Computed values

lead iron fluoride (Pb₇Fe₇F₃₄) [#2] / r2SCAN+U / net spin magnetic moment including spin–orbit interaction 6.00 μB per formula unit
Sr₆PN₂ [#148] / r2SCAN+rVV10 / number of interstitial electrons per formula unit 0.92
C₄H₄ILiO₅ [#14] / r2SCAN+rVV10 / formation enthalpy -0.88 eV per atom
potassium sodium oxide (KNaO) [#129] / DFT-r2SCAN / phonon cutoff frequency 430 cm-1 / frequency of the highest longitudinal optical (LO) mode at the Γ point 430 cm-1 / DOS-weighted average phonon frequency ωav 204 cm-1 / first-moment Debye temperature 392 K / max. phononic bandgap width 0 cm-1 / vibrational energy at 0 K 38.0 meV/atom
FeAl2O4 [Imma] / r2SCAN+U / magnetic moment per atom 0.00 μB/atom
zirconium vanadium phosphide (Zr₂V₁₂P₇) [#174] / DFT-r2SCAN / ⟨q_Bader⟩(Zr) 1.54 e / ⟨q_Bader⟩(V) 0.78 e / ⟨q_Bader⟩(P) -1.78 e
F-43m ZnSe(111)A on P21/m PbTi3O7(001) / r2SCAN+rVV10 with HSE06 band edges / valence-band offset (ZnSe minus PbTi₃O₇) 1.50 eV / conduction-band offset (ZnSe minus PbTi₃O₇) 0.55 eV
Be₂TeSe [#122], F-for-Te substitution (F(Te)), in the growth that favours it most / r2SCAN with HSE06 band edges / E_form at the VBM (q = +1) 0.87 eV / E_form at the VBM (q = -1) 5.25 eV / E_form at the VBM (q = -2) 8.69 eV / E_form at the VBM (q = -3) 11.62 eV
Ti₂AuN MAX phase / DFT-r2SCAN / electric field gradient Vzz at Ti 1.62 ×10²¹ V/m² / Ti-site field-gradient asymmetry parameter 0.00 / unsigned quadrupole coupling constant (QCC) of Ti 9.69 MHz / highest-frequency Ti NQR line 2.08 MHz / electric field gradient Vzz at N -0.31 ×10²¹ V/m² / N-site field-gradient asymmetry parameter 0.00
HgMg3S4 [R3m] / DFT-r2SCAN / mh* (harmonic average over directions) 0.503 m_e
melt-quenched amorphous Hf₀.₅₇Al₀.₂₃Mg₀.₂O₁.₆₈₅ / r2SCAN+rVV10 (remark: a learned potential made the glass) / high-frequency dielectric constant 3.79 / total static dielectric constant 16.0
orthorhombic Zn₂SnO₄ (101) [spinel (111)]/orthorhombic InGaN₂ (100) [wurtzite (11-20)] interface / r2SCAN+rVV10 with HSE06 band edges / valence-band offset (Zn₂SnO₄ minus InGaN₂) -1.50 eV / conduction-band offset (Zn₂SnO₄ minus InGaN₂) -0.28 eV
niobium arsenide (NbAs₂) [#12], (201̄) surface / DFT-r2SCAN / E_surf 1.10 J m⁻²
strontium nickel titanium oxide (SrNi₂Ti₂O₇) [#42] / r2SCAN+U / bulk modulus B 143 GPa
GaₓMo₁₋ₓN (x = 0.75) [#186], configurationally random alloy / DFT-HSE06 / computed band gap 0.99 eV
Mn₄SbAs₃ [#187] / DFT-r2SCAN / magnetic moment per atom 1.85 μB/atom
Ba2Pd4In3Sb [P-4m2] / DFT-r2SCAN / computed band gap 0.00 eV
Ca2NiSi3 [Fmmm] / DFT-r2SCAN / abs. cross section per particle volume (small sphere in water, 400–700 nm) 15 μm²/μm³ / abs. cross section per particle volume (small sphere in water, 700–1350 nm) 7.3 μm²/μm³
lanthanum vanadium oxide (LaV₃O₉) [#11], N-for-O substitution (N(O)), site 4f at 0.39 0.59 0.56 / r2SCAN with HSE06 band edges (remark: further charges may be stable) / number of unpaired electrons per defect of charge +3 0.00 / number of unpaired electrons per defect of charge +2 1 / number of unpaired electrons per defect of charge +1 0.00 / number of unpaired electrons per defect of charge -1 0.00
Au-Cu-In compound AuCu₂In₄ [#2] / r2SCAN+D3(BJ)-ATM / density of states within about 0.4 eV of the Fermi energy 0.339 states/eV per atom
Pt-Ti-Al compound PtTi₄Al₅ [#83], +2.4% uniaxial strain along [001], other dimensions held / DFT-r2SCAN / computed band gap 0.00 eV
Au-In-Sn compound Au₄In₃Sn [#139] / DFT-r2SCAN / Fermi-level density of states 0.37 per eV per atom
Ga₃BNP₃ [#8] / vdW-DF2 / mean atomic volume 16.9 Å^3/atom
HfGeS [#139] / DFT-r2SCAN / average interband ε₂ between 800 and 2500 nm 5.7
K₆InTe₄Cl [#186] / r2SCAN+rVV10 / per-atom electron population of the occupied K(3p) states 6.0 / mean energy of the filled potassium 3p states measured from the valence band edge -13.55 eV / per-atom electron population of the occupied In(5s) states 1.1 / mean energy of the filled indium 5s states measured from the valence band edge -5.43 eV / per-atom electron population of the occupied In(5p) states 1.9 / per-atom electron population of the occupied Te(5s) states 1.8
LaRuIrAsP [#20] / OFR2 / density of states within about 0.4 eV of the Fermi energy 0.505 states/eV per atom
TaIBr3 [Immm] / r2SCAN+rVV10 / hole mass along the a-axis 3.0 m_e / hole effective mass along c 14 m_e / hole mass along the b-axis 38 m_e
chalcopyrite-type ZnGeP₂(101) slab, terminated by a half-occupied layer of P over Zn, P and Ge, from the bulk band edges / DFT-HSE06 / surface ionization energy 5.15 eV
LiSr2InB4O10 [P21/c] / r2SCAN shifted to the HSE06 gap / refractive index at 589 nm nearly normal to the bc plane 1.65 / refractive index at 589 nm for light polarized along b 1.72 / principal refractive index at 589 nm (axis inclined 9° to c) 1.73
strontium aluminum tantalum oxide (Sr₄AlTaO₈) [#65] / DFT-r2SCAN / stiffness matrix element C44 75.2 GPa / stiffness matrix element C55 84.5 GPa / stiffness matrix element C66 73.5 GPa
ZnGe(As₁₋ₓPₓ)₂ (x = 0.625) [#122], configurationally random alloy / DFT-HSE06 / computed band gap in the presence of spin-orbit coupling 1.69 eV / computed direct gap Eg^dir 1.82 eV / computed bandgap bowing coefficient b 0.21 eV
ErVO4 [I41/amd] / PBE+U / elastic tensor component C33 302 GPa / elastic tensor component C44 46.0 GPa / elastic tensor component C66 20.9 GPa [measured: C33 = 313 GPa (Brillouin scattering), C44 = 50.1 GPa (Brillouin scattering), C66 = 17.7 GPa (Brillouin scattering)]